Simulation summary

## sulvanite copper niobium selenide
r2SCAN+rVV10 results
a-axis lattice constant: 5.612 Å
experiment: a = 5.655 Å (powder XRD)

## HfPtSi in F-43m
r2SCAN results
a-axis lattice constant: 6.063 Å
density: 11.97 g/cm^3
mean nearest-neighbour distance: 2.625 Å
distance from silicon to the closest atom in its first coordination shell: 2.625 Å
longest Si–X distance (X = first-shell neighbor): 2.625 Å

## TiW in P2<sub>1</sub>/m
r2SCAN results
a-axis lattice constant: 2.767 Å
b-axis length: 4.487 Å
c-axis length: 5.282 Å
density: 11.95 g/cm^3
mean nearest-neighbour distance: 2.713 Å
conventional unit cell angle β: 100.8 degrees

## Lu<sub>2</sub>C<sub>3</sub>N<sub>6</sub> in R-3c, Cd on the Lu site (CdLu), substitution level 1/8
r2SCAN results
a-axis lattice constant: 6.249 Å
c-axis length: 29.59 Å
mean dopant-site bond length (CN = 6): 2.361 Å
relative change in mean atomic volume: -0.163 %